First-principles data

r2SCAN+rVV10 predicts that 2H-tungsten diselenide (P6_3/mmc, No. 194) has a thermal expansion at 300 K (a) of 6.5 ppm/K, a thermal expansion at 300 K (b) of 6.5 ppm/K and a thermal expansion at 300 K (c) of 9.7 ppm/K. Experimentally, WSe2 (hexagonal layered, P63/mmc) has a linear thermal expansion coefficient of 3.5 10⁻⁶/K (monolayer, film, in the basal plane, 291 to 837 K, 4D-STEM nanobeam electron diffraction).

r2SCAN meta-GGA predicts that lithium borocarbide (P6_3/mmc, No. 194) has a thermal expansion at 300 K (a) of 2.6 ppm/K, a thermal expansion at 300 K (b) of 2.6 ppm/K and a thermal expansion at 300 K (c) of 23.0 ppm/K.

r2SCAN meta-GGA gives magnesium tetraboride (Pnma, No. 62) a thermal expansion at 300 K (a) of -6.7 ppm/K, a thermal expansion at 300 K (b) of 5.2 ppm/K and a thermal expansion at 300 K (c) of 18.7 ppm/K.

r2SCAN+rVV10 predicts that wurtzite zinc telluride (P6_3mc, No. 186) has a thermal expansion at 300 K (a) of 8.2 ppm/K, a thermal expansion at 300 K (b) of 8.2 ppm/K and a thermal expansion at 300 K (c) of 8.1 ppm/K. Experiment gives ZnTe (F-43m) a linear thermal expansion coefficient of 8.2 10⁻⁶/K (300 K). Experiment gives ZnTe (cubic, F-43m) a linear thermal expansion coefficient of 8.19 10⁻⁶/K (283 K).